r²SCAN with spin–orbit coupling run on CsK2PaF8 in I-4m2 finished: VB spin splitting = 6 meV, SOC-induced conduction-band spin splitting = 0.00 meV
DFT (r2SCAN) run on Al₄CN₂O in Pmn2₁, no. 31 finished: density = 3.16 g cm⁻³, signed distance to the hull of all other phases (positive above) = 47 meV per atom, cohesive energy of the solid = 5.82 eV per atom
DFT (r2SCAN) run on Co₃Fe₅ in Im-3m, no. 229 finished: EFG tensor eigenvalue Vzz for Co = -1.33 ×10²¹ V/m², EFG asymmetry (Co) = 0.00, magnitude of the Co quadrupole coupling constant = 13.5 MHz, highest nuclear quadrupole resonance frequency of cobalt = 2.89 MHz
r²SCAN+rVV10 run on a-Sr₁₄.₁Ta₁₁.₂Zr₁₀.₈O₆₃.₈ (remark: a learned potential made the glass; this method failed its lab check; its conductivities tend to be low) finished: Allen–Feldman thermal conductivity κAF at T = 100 K = 0.365 W m-1 K-1, Allen–Feldman thermal conductivity κAF at T = 150 K = 0.479 W m-1 K-1, Allen–Feldman thermal conductivity κAF at T = 200 K = 0.561 W m-1 K-1, Allen–Feldman thermal conductivity κAF at T = 250 K = 0.619 W m-1 K-1, Allen–Feldman thermal conductivity κAF at T = 400 K = 0.711 W m-1 K-1, Allen–Feldman thermal conductivity κAF at T = 500 K = 0.740 W m-1 K-1
r²SCAN+rVV10 run on a-Al₂₄.₅Si₁₁.₁Mg₂.₇O₆₁.₇ (remark: a learned potential made the glass) finished: high-frequency relative permittivity (ε∞) = 2.64, static dielectric constant ε0 = 7.75
PET-MAD-S 1.6 (machine-learned potential) run on GaPt₂SrTi in I-4m2, no. 119 finished: minimum optical phonon frequency ω_min at the Γ point (imaginary modes negative) = 100.8 cm-1
DFT (r2SCAN) run on BiInPt₂Zr₂ in I-42d, no. 122 finished: formation enthalpy = -0.97 eV per atom
hybrid DFT (HSE06) run on UPS in I4/mmm finished: magnetic moment = 0.67 Bohr magnetons per atom; vs experimental value: UPS (P4/nmm): saturation moment per atom 0.3467 μB (5 K, spontaneous moment from easy-axis magnetisation)
DFT (r2SCAN) run on As₆Ga₅In in P31m, no. 157 finished: minimum optical phonon frequency ω_min at the Γ point (imaginary modes negative) = 56.36 cm-1, lattice thermal conductivity at 300 K, averaged over x, y and z = 22.20 W m-1 K-1, phonon thermal conductivity perpendicular to the c-axis at 300 K = 21.81 W m-1 K-1, c-axis κ_lat at 300 K = 22.97 W m-1 K-1, directionally averaged lattice thermal conductivity at 300 K without isotope scattering = 22.43 W m-1 K-1
DFT (r2SCAN) run on Ba3Au3Ga2 in Cmcm finished: imaginary part of the interband dielectric function at 0.5 eV = 61, imaginary part of the interband dielectric function at 0.75 eV = 43, imaginary part of the interband dielectric function at 1 eV = 31, imaginary part of the interband dielectric function at 1.25 eV = 23, imaginary part of the interband dielectric function at 1.5 eV = 17, imaginary part of the interband dielectric function at 2 eV = 14
DFT (r2SCAN) run on LaO₄Sc₂ in Fd-3m, no. 227 finished: La 5d contribution to N(EF) in states per eV per La atom = 0.29, La 4f contribution to N(EF) in states per eV per La atom = 0.38, Sc 3d contribution to N(EF) in states per eV per Sc atom = 0.81, O 2p contribution to N(EF) in states per eV per O atom = 0.045
DFT (r2SCAN) run on Hf8AgZn3 in P4/mmm finished: reflectance at a wavelength of 450 nm = 56 %, reflectance at a wavelength of 550 nm = 52 %, reflectance at a wavelength of 633 nm = 50 %, reflectance at a wavelength of 650 nm = 51 %
r²SCAN with spin–orbit coupling run on Cd₂Se₃TeZn₂ in C2, no. 5, positive charge carriers (holes) finished: thermoelectric power (TEP) at 600 K with doping of 1e+18 per cubic centimetre = 588 μV K⁻¹, thermoelectric power (TEP) at 600 K with doping of 1e+19 per cubic centimetre = 392 μV K⁻¹, thermoelectric power (TEP) at 600 K with doping of 1e+20 per cubic centimetre = 210 μV K⁻¹, thermoelectric power (TEP) at 600 K with doping of 1e+21 per cubic centimetre = 82 μV K⁻¹
DFT (r2SCAN) run on Mg2Zn6Ga in P-3m1 finished: intraband plasma frequency = 5.83 eV, root mean square (RMS) electron velocity on the Fermi surface = 9.82 ×10⁵ m/s, ρ·λ = 15.1 ×10⁻¹⁶ Ω m², ωp,min = 5.43 eV, maximum plasma frequency = 6.56 eV, product of resistivity and electron mean free path along the most favourable axis = 13.0 ×10⁻¹⁶ Ω m²
rev-vdW-DF2 run on BiCoS in Pmn2₁, no. 31 finished: volume per atom = 18.2 Å3/atom
DFT (r2SCAN) run on Ag2GaAlO4 in P-3m1, (10-10) surface, ending in AgO2 over GaAl finished: outward displacement of the outermost Ag atoms relative to the slab centre = 0.08 Å
HSE12s run on MgHf3Ir2NiIn2 in Amm2 finished: volume per atom = 17.9 Å3/atom
r²SCAN+rVV10 run on C₁₀H₂₂N₄O₈ in P1, no. 1 finished: energy above the convex hull = 110 meV per atom, cohesive energy of the solid = 4.44 eV per atom, density = 1.54 g cm⁻³
DFT (r2SCAN) run on rhombohedral barium metatitanate finished: k²_max (thickness-shear mode) = 78.5 %, maximum e31,f = 11 C/m², maximum piezoelectric energy-harvesting figure of merit (FOM) = 111 GPa
r²SCAN with spin–orbit coupling run on MgHg2S3 in Cmc21 (remark: The undoped crystal's own electrons and holes change the coefficient by 10 μV/K or more up to 10¹⁸ per cm³ at 900 K, and the second set's often at heavier doping and lower temperature too. Those values hang on the gap, and on giving electrons and holes the same relaxation time. r2SCAN usually makes a gap too narrow. HSE06 gives these bands a gap of 1.74 eV) finished: thermoelectric power of the undoped crystal at 600 K with density-of-states scattering = -954 μV K⁻¹, thermoelectric power of the undoped crystal at 900 K with density-of-states scattering = -626 μV K⁻¹
PET-OMAD-S (machine-learned potential) run on MgPbSn₂Te₄ in P2/m, no. 10 finished: minimum optical phonon frequency ω_min at the Γ point (imaginary modes negative) = 29.77 cm-1
DFT (r2SCAN) run on neptunium (Np) in Pnma, no. 62, (001) face, top layer Np, then Np and Np finished: outward displacement of the outermost Np atoms relative to the slab centre = -0.44 Å
r²SCAN+rVV10 run on Te₄Y₃ in C2/m, no. 12 finished: imaginary part of the interband dielectric function at 3 eV = 7.9, imaginary part of the interband dielectric function at 5 eV = 8.6
hybrid DFT (HSE06) run on rhombohedral lanthanum aluminium oxide in R-3c, no. 167, vacant Al site adjacent to a Hf dopant on an Al site (remark: the host may rearrange around Hf_Al–v_Al(+1); a level of Hf_Al–v_Al may be missing) finished: binding energy of the complex (positive if bound) for (Hf_Al–Va_Al)[+] formed from Hf_Al[+] + Va_Al[0] = -0.06 eV
r²SCAN with spin–orbit coupling run on S₃SeZn₄ in P-43m, no. 215, n-type carriers finished: thermoelectric power (TEP) at 300 K with doping of 1e+18 per cubic centimetre = -279 μV K⁻¹, thermoelectric power (TEP) at 300 K with doping of 1e+19 per cubic centimetre = -111 μV K⁻¹, thermoelectric power (TEP) at 300 K with doping of 1e+20 per cubic centimetre = -29 μV K⁻¹
r²SCAN+U run on F₆MnSn in P312, no. 149 finished: me* = 0.60 mₑ
DFT (r2SCAN) run on calcium silicon nitride (CaSiN₂) in Pna2₁, no. 33 finished: minimum silicon–nitrogen bond distance d_min = 1.74 Å, minimum calcium–nitrogen bond distance d_min = 2.37 Å
DFT (r2SCAN) run on Ag₂ScSn₂Y in P3m1, no. 156 finished: imaginary part of the interband dielectric function at 0.5 eV = 3.6, imaginary part of the interband dielectric function at 0.75 eV = 16, imaginary part of the interband dielectric function at 1 eV = 17, imaginary part of the interband dielectric function at 1.25 eV = 15, imaginary part of the interband dielectric function at 1.5 eV = 21, imaginary part of the interband dielectric function at 2 eV = 28
hybrid DFT (HSE06) run on BiO₂Sr₂Te₃Y in Cm, no. 8 finished: volume per atom = 28.0 Å3/atom
hybrid DFT (HSE06) run on sodium metaniobate (NaNbO₃) in P2/c, no. 13 finished: computed bandgap energy = 5.27 eV; vs experimental value: NaNbO3 (Pbcm): optical gap 3.5 eV (at an unstated temperature, by electron energy-loss spectroscopy, on a polycrystal)
MACE-MPA-0 (machine-learned potential) run on antiperovskite InNTi₃, uniaxial strain ε = +1.5% along [001] finished: minimum optical phonon frequency ω_min at the Γ point (imaginary modes negative) = 125.2 cm-1
DFT (r2SCAN) run on GaOSc₃ in P6₃/mmc, no. 194 finished: (ρλ)_max (worst transport axis) = 22.6 ×10⁻¹⁶ Ω m², spin polarization of the current = 15 %